Computed values

Formula & Space group & System & Method & Remark & Result & lab value \\
\hline
Ba4RhS & C2/m & - & r²SCAN+rVV10 & - & average partial charge on barium by Bader partitioning 0.84 e; average partial charge on rhodium by Bader partitioning -1.86 e; average partial charge on sulfur by Bader partitioning -1.49 e & - \\
PbFCl-type bismuth oxide bromide & - & - & RPBE & it relaxed far from the starting structure & unit-cell parameter a 3.986 Å; cell length c 10.441 Å & a = 3.929, c = 8.115 Å (powder XRD) \\
Ra$_3$Sc$_2$O$_6$ (radium scandium oxide) & I4/mmm & - & DFT (r2SCAN) & - & net spin moment 0.00 μ_B/atom & - \\
La$_{10}$Sn$_3$Ge$_3$ (lanthanum tin germanide) & P$\bar{6}$2m & - & DFT (r2SCAN) & - & maximum ρλ over the transport axes 50.2 ×10⁻¹⁶ Ω m²; charge-current spin polarization P$_j$ 15 % & - \\
2H-YCuO2 & P63/mmc & -4.5% biaxial strain in the (0001) plane, other dimensions held & DFT (LDA) & - & electron effective mass 0.80 m_e & - \\
Tl$_3$NbO$_4$ (thallium niobium oxide) & P6$_3$ & - & r²SCANh & - & static ε$_r$ 9.7 & - \\
Ag3 Br2 F6 Hg1 & C2/m & - & DFT (r2SCAN) & - & energy separation to the next valence band of the same spin 0.21 eV & - \\
Cd1 Hg4 Se4 Te1 & I$\bar{4}$m2 & - & r²SCAN+rVV10 & - & elongation of the equilibrium crystal habit 1; degree of flatness of the equilibrium particle shape 1.37; largest {hkl} Wulff area fraction 42 %; average surface energy of the equilibrium crystal shape 0.299 J m⁻²; nanoparticle formation energy (size 5 nm) -0.232 eV atom⁻¹; Wadell sphericity of the Wulff polyhedron 0.90 & - \\
Eu1 Ge1 K1 S4 & P2$_1$ & - & r²SCANh & - & spin moment per Eu atom 6.28 μB & - \\
KPdCl$_3$ (potassium palladium chloride) & C2/m & - & r²SCAN+rVV10 & - & calculated direct gap E$_g$^dir 1.70 eV & - \\
Na$_3$Er$_3$ZrS$_8$ (sodium erbium zirconium sulfide) & R$\bar{3}$m & - & hybrid DFT (HSE06) & 4f levels left out & calculated direct gap E$_g$^dir 2.75 eV & - \\
MgGeP2O8 & C2/m & +1% uniaxial strain along [001] & r²SCAN+D3(BJ) & without LO-TO splitting & top zone-centre optical mode 1254 1/cm & - \\